Calculated properties

crystal & space group & case & theory & cell volume per atom [Å³ per atom] & experiment \\
\hline
In2S3 & I41/amd & - & r2SCAN & 24.1 & volume = 23.49 Å³/atom (293 K, diffraction) \\
ScTaAl4 & F-43m & - & r2SCAN & 16.6 & - \\
PdTi$_2$Te$_4$ & No. 12 & - & r2SCAN & 24.5 & - \\
Ta$_4$SnAs$_5$ & No. 8 & - & r2SCAN+rVV10 & 18.3 & - \\
La$_2$IrAgZn & No. 11 & - & r2SCAN & 24.8 & - \\
ordered Al$_2$S$_2$Te$_{0.5}$Se$_{0.5}$ & No. 44 & - & LDA & 23.6 & - \\
IrPdGe2 & Pmc21 & - & r2SCAN & 15.8 & - \\
BeAl$_2$SiS$_6$ & No. 36 & - & HSE06+D3 & 17.3 & - \\
Sr$_3$Ga$_2$SnPb & No. 44 & - & LDA & 29.3 & - \\
Tc$_7$Ir & No. 187 & - & r2SCAN & 14.2 & - \\
TlMgFe$_2$Cl$_8$ & No. 2 & - & r2SCAN+U+rVV10 & 24.6 & - \\
Sr$_3$LaRuZnO$_8$ & No. 38 & +1.6% (100) biaxial strain & MACE-MPA-0+D3(BJ) (machine-learned potential) & 14.2 & - \\
NaMnRhSe$_3$ & No. 63 & - & r2SCAN & 20.8 & - \\
laitakarite (Bi$_4$Se$_2$S) & - & - & r2SCAN+rVV10 & 29.9 & - \\
Co6ZnGaSn4 & P6/mmm & - & PET-OMat-S (machine-learned potential) & 16.5 & - \\
Ge$_{10}$Se$_3$ & No. 204 & - & r2SCAN+rVV10 & 22.9 & - \\
Nb & No. 223 & - & PBEsol & 17.9 & Nb (Im-3m): volume = 17.98 Å³/atom (diffraction) \\
La$_2$SiO$_2$ & No. 139 & - & AM05 & 21.4 & - \\
Zn2Te3I4 & P-3m1 & - & r2SCAN+D4 & 33.5 & - \\
CuNbO$_3$ & No. 12 & - & r2SCAN+D3(BJ)-ATM & 13.4 & volume = 13.54 Å³/atom (diffraction) \\
AlPS$_2$TeSe & No. 1 & 2/2 superlattice & r2SCAN & 27.0 & - \\
Cs$_2$SrCd$_2$S$_4$ & No. 12 & - & r2SCAN & 30.7 & - \\
HoScS$_3$ & No. 62 & - & r2SCAN & 21.1 & - \\
PbSnTe$_2$ & No. 123 & -0.75% (001) biaxial strain & PET-MAD-S 1.6 (machine-learned potential) & 33.4 & - \\
Ca$_3$Ga$_2$Si & No. 62 & - & r2SCAN & 25.9 & - \\
Ni$_2$GeS$_4$ & No. 227 & -3% (001) biaxial strain & r2SCAN+SOC & 16.6 & - \\
Au & - & - & r2SCAN & 17.6 & volume = 16.88 Å³/atom (293 K, diffraction) \\
KAgAsCl$_6$ & No. 5 & - & r2SCAN+SOC & 29.3 & - \\
CaB$_2$O$_4$ & No. 165 & - & r2SCAN & 20.1 & CaB2O4 (Pccn): volume = 10.35 Å³/atom (diffraction) \\
Y$_2$GaAs & No. 63 & - & r2SCAN & 24.5 & - \\
ordered Hf$_{0.25}$Ti$_{0.75}$Si$_{0.5}$Ge$_{0.5}$ & No. 6 & - & r2SCAN & 15.9 & - \\
C7H7IN2Te & P-1 & at 2 GPa & PET-OMat-S+D3(BJ) (machine-learned potential) & 11.6 & - \\